At the PBEsol level, cubic Gd3MgO (Pm-3m, No. 221) (remark: not the ground state) shows an enthalpy of formation of -1.2 eV per atom. According to optPBE-vdW, Nb2VRh (P4/mmm) has an enthalpy of formation of -0.2 eV per atom. According to r²SCAN+U+rVV10, WSeF2 (Cmcm) has an enthalpy of formation of -1.6 eV per atom. At the r²SCAN level, hexagonal silver fluoride (P63/mmc, No. 194) shows an enthalpy of formation of -1.2 eV per atom. Experiment gives AgF (Fm-3m) a formation enthalpy of -1.068 eV/atom. At the r²SCAN level, a random substitutional alloy of CaMoxSe1−xO4 (x = 0.25) (I41/a, No. 88) shows an enthalpy of formation of -2.0 eV per atom. At the rVV10 level, CH3Br (Cmc21) shows an enthalpy of formation of -0.3 eV per atom. At the MACE-MPA-0 (machine-learned potential) level, rhombohedral cesium tantalate (R-3, No. 148) shows an enthalpy of formation of -2.7 eV per atom. At the r²SCANh level, OsSe2 (Pa-3) shows an enthalpy of formation of -0.3 eV per atom. When OsSe2 (Pa-3) is measured, the formation enthalpy is -120.1 kJ/mol (cubic, 298 K). At the SevenNet-0 (machine-learned potential) level, tetragonal CdRb2F2Cl2 (I4/mmm, No. 139) shows an enthalpy of formation of -2.1 eV per atom. At the r²SCAN+U level, K4Ni3F10 (I4/mmm) shows an enthalpy of formation of -2.7 eV per atom. According to r²SCAN, hexagonal Ga3ZnTi5 (P63/mcm, No. 193) has an enthalpy of formation of -0.5 eV per atom. At the r²SCAN+U level, a random alloy of Ni0.25Fe0.75Ta2O6 (P42/mnm) shows an enthalpy of formation of -2.8 eV per atom. According to PET-OMat-S (machine-learned potential), monoclinic La4S2TeSeH4 (C2/m, No. 12) has an enthalpy of formation of -1.5 eV per atom. At the r²SCAN+rVV10 level, Ni3CoTe8 (C2/m) shows an enthalpy of formation of -0.2 eV per atom. According to r²SCAN, tetragonal RbLiN2O6 (P-421m, No. 113) has an enthalpy of formation of -1.0 eV per atom. According to r²SCAN, a random substitutional alloy of ZrxHf1−xO2 (x = 0.25) (P21/c, No. 14) has an enthalpy of formation of -3.8 eV per atom.